Calculated properties

Crystal, Symmetry, Case, Method, Remark, Result, observed
orthorhombic InAgC4P2N2, Cmm2, -, HSE06, -, computed band gap E_g 4.4 eV, -
rhombohedral In2CeTlI6, R3, -, r2SCAN+U, -, magnetisation μ_0M 0.024 T, -
tetragonal BiCa2Ba2SbO, I4mm, -, HSE06 with spin–orbit coupling, -, intrinsic thermopower at 300 K with a scattering rate proportional to the density of states -226 μV/K; intrinsic thermopower at 600 K with a scattering rate proportional to the density of states -136 μV/K; intrinsic thermopower at 900 K with a scattering rate proportional to the density of states -89 μV/K, -
orthorhombic In3Pt2Pd7, Fmmm, -, r²SCAN, -, D(E_F) with spin-orbit interaction 0.46 per eV per atom, -
tetragonal SnTl2ClF5, I4mm, -, r2SCAN+rVV10, -, computed E_g (direct) 4.44 eV; computed fundamental gap including spin–orbit effects 4.01 eV, -
rhombohedral SnPbTe2, R3m, vanadium on the Sn site, r2SCAN+rVV10 with HSE06 band edges, -, number of unpaired spins in charge state 0 3, -
tetragonal HfSi5N8, I-4, -, GFN1-xTB (tight binding), -, minimum optical phonon frequency ω_min at the Γ point (imaginary modes negative) 102.0 cm^-1, -
RbNa6BiO6, R-3m, -, r²SCAN, -, formation energy relative to the convex hull 36 meV per atom; cohesive energy per atom 3.31 eV/atom; crystallographic density D_x 4.27 g/cm^3; E_form (SOC) -1.383 eV/atom, -
tetragonal PdTi2HfN, P4/mmm, -, r²SCAN, -, D(E_F) with spin-orbit interaction 0.46 per eV per atom, -
orthorhombic SnSm2S5, Pbam, -, r²SCAN, -, hole effective mass along the a axis 0.63 m0; c-axis hole effective mass 1.3 m0; hole effective mass along [010] 1.6 m0, -
P63/mmc Hf(0001) on Pmc21 InGaN2(010) [wurtzite (10-10)], -, -, r2SCAN+rVV10, this method failed a lab check: work of separation, separation work 3.93 J/m2, -
monoclinic NbCuO3, C2/m, O self-interstitial (O_i), r2SCAN with HSE06 band edges, -, no-phonon line energy for electron trapping by the defect in charge state -1 1.20 eV; lattice relaxation energy for electron capture by the -1 charge state 0.49 eV; mean phonon energy of the q → q − 1 electron-capture transition with q = -1 55 meV; lower bound on the Huang–Rhys factor S for electron capture in charge state -1 8.9; PL peak position for radiative electron capture by the -1 charge state 0.71 eV, -
rhombohedral SbSiTe3, R3m, -, r2SCAN+rVV10, -, net magnetization 0.0 Bohr magnetons per atom, -
triclinic V2ZnO6, P-1, -, r2SCAN with spin–orbit coupling, -, spin-splitting energy ΔE (VB) 0.00 meV; linear-in-k valence-band spin-splitting parameter 0.00 eV Å; spin splitting Δ_CB 0.00 meV; linear spin-splitting coefficient of the conduction band 0.00 eV Å, -
orthorhombic ordered In0.75Al0.25P0.75Sb0.25, Pmm2, +3% biaxial strain in the (100) plane, GGA-PBEsol, -, volume per atom 27 Å³/atom, -
hexagonal Ga3Nd3Ge2O10S3, P-62c, -, HSE06+D3, -, a-axis length 9.968 angstrom; c 7.291 angstrom, "a = 10.016, c = 7.337 Å (hexagonal, single crystal)"
marokite (Mn2CaO4), -, -, r2SCAN+U, -, vibrational contribution to the free energy at 50 K 66 meV per atom; vibrational contribution to the free energy at 100 K 65 meV per atom; vibrational contribution to the free energy at 200 K 57 meV per atom; vibrational contribution to the free energy at 298 K 43 meV per atom; vibrational contribution to the free energy at 600 K -39 meV per atom; vibrational contribution to the free energy at 1000 K -204 meV per atom, -
tetragonal Fe2NdSi2, I4/mmm, -, r²SCAN, -, local magnetic moment on Fe excluding 4f moments 2.66 Bohr magnetons; local magnetic moment on Si excluding 4f moments -0.07 Bohr magnetons, -
orthorhombic CdZn2Se2Te, Cmc21, -, GGA-PBEsol, -, volume per atom 26 Å³/atom, -
tetragonal Nb2ZrN3, P4/nmm, -, mBEEF, -, computed band gap E_g 0.0 eV, -
orthorhombic Pt2MoGe3, Pmc21, -, PET-MAD-S 1.6 (machine-learned potential), -, minimum optical phonon frequency ω_min at the Γ point (imaginary modes negative) 48.19 cm^-1, -
monoclinic Ta2Zn3O8, C2/c, "(11-1) slab, top layer 2 O, then Zn and ZnTaO", r²SCAN, -, "surface relaxation Δz of the outer O atoms (relative to the slab center, outward positive) -0.03 angstrom", -
rhombohedral ScLiCs2Cl6, R-3m, Mg on the Li site (Mg_Li), r2SCAN+rVV10 with HSE06 band edges, further charges may be stable, "PL FWHM (300 K, hole capture, initial charge 0) 0.52 eV", -
Ta2MoRh, Fm-3m, -, r²SCAN, -, high-energy cut-off of the phonon spectrum 29 meV, -
hexagonal ordered NaSe0.5S0.5, P63mc, -, HSE06, -, volume per atom 24 Å³/atom, -
LaI2Br, Cmcm, -, r2SCAN+rVV10, -, formation energy relative to the convex hull 8 meV per atom; cohesive energy per atom 4.10 eV/atom; crystallographic density D_x 5.30 g/cm^3; E_form (SOC) -1.928 eV/atom, -
YPtAu4, F-43m, -, r2SCAN-L, -, ΔE_f -0.4 eV/atom, -
orthorhombic TaMnO5, Pnma, -, HSE06, -, high-frequency dielectric constant ε_∞ 4.70; index of refraction (n) 2.17; double refraction 0.041; sub-bandgap reflectance 0.136; electronic polarizability volume 14.7 Å³ per formula unit, -
Cs2PdC2, P-3m1, at 300 K, r²SCAN, -, v_median of heat carriers along the axis of smallest κ 1.1 km s⁻¹; median phonon scattering time for heat-carrying modes in the direction of poorest heat conduction 5.9 ps, -
LiPuSbS4, Imma, -, HSE06, -, computed E_g (direct) 0.87 eV, -
monoclinic WK2O4, C2/m, -, r²SCAN, -, volume per atom 18 Å³/atom, volume = 18.36 Å³/atom (diffraction)
La6MoO12, R-3, +1.5% biaxial strain in the (10-10) plane, GGA-PBEsol, -, minimum optical phonon frequency ω_min at the Γ point (imaginary modes negative) 78.84 cm^-1; ⟨ε_∞⟩ 5.010; n_∞ (orientational average) 2.238, -